Calculated properties

crystal; space group; system; functional; volume per atom [Å³ per atom]; expt.
Sc₂InYB₂N₆; Cm; -; r²SCAN; 11.4; -
GaZn₂MgCa; I-4m2; -; r2SCAN+D4; 20.0; -
InBaN; P4/nmm; -; PET-OMAD-S (machine-learned potential); 23.3; -
Ni₄TmAs₂; P4₂/mnm; -; r²SCAN; 13.6; -
ZnCoHf; Cmcm; -; r²SCAN; 14.8; -
Li2NiO2; Immm; -; r2SCAN+U; 9.2; volume = 9.39 Å³/atom (diffraction)
ordered Cs₀.₅Rb₀.₅CuF₃; I422; -; PBEsol; 15.2; -
zinc-blende CdS; F-43m; -0.75% uniaxial strain along [111]; PET-OMAD-S (machine-learned potential); 24.7; unstrained CdS (F-43m): volume = 24.81 Å³/atom (diffraction)
La6RuTe5; C2/m; -; r2SCAN+rVV10; 33.4; -
Dy2Mn3Co7; R3m; -; r²SCAN; 14.2; -
TaLa₂NaO₆; P2₁/c; under biaxial strain of +1.6% in the (100) plane; r²SCAN; 14.2; -
YCuO2; P21/m; -; r2SCANh; 15.4; -
RbLi2BiI6; R-3; -; r2SCAN+rVV10; 42.1; -
Sn₄Ir₃; Pnma; -; r²SCAN; 19.7; -
Ba4FeIrO8; Cmmm; -; r²SCAN; 15.6; -
Al₂Ru; I4/mmm; -; r²SCAN; 13.7; -
Ti₂C; Fd-3m; -; r²SCAN; 13.3; -
BaSiC; F-43m; -; r²SCAN; 24.5; -
ordered YSe₀.₈S₀.₂; I4/mmm; -; r2SCAN+rVV10; 23.1; -
GaNaPH; P3m1; -; r²SCAN; 17.2; -
Li₆CoVC₂O₁₄P₂; Pm; -; r2SCAN+U; 10.2; -
C₂₄H₁₀Cr₂F₄O₁₀P₂; P-1; -; r2SCAN+rVV10; 12.4; -
Al₂AgLa₃; P4/mmm; -; r²SCAN; 27.7; -
GaCa₂SrN; P4/mmm; -; r2SCAN+rVV10; 24.4; -
Ge₃O₅; Pbca; -; r²SCAN; 11.0; -
PbZnP₂; I-42d; -; SevenNet-l3i5+D3(BJ) (machine-learned potential); 24.0; -
Mo2Ru3Al2Rh; Amm2; -; r2SCAN+SOC; 14.2; -
3R-MoTe₂; R3m; -; vdW-DF-cx; 24.8; MoTe2 (P63/mmc): volume = 24.96 Å³/atom (diffraction)
Al₃Au₆La₂; R-3c; -; r²SCAN; 20.2; -
Al₂Ca₃Si₃O₁₂ garnet; -; -; rVV10; 10.7; volume = 10.40 Å³/atom (273 K, diffraction)
Ti₀.₇₅Zr₀.₂₅B₂; P6/mmm; randomly substituted solid solution; r²SCAN; 9.0; -
Ge3N4; P31c; -; r²SCAN; 12.4; -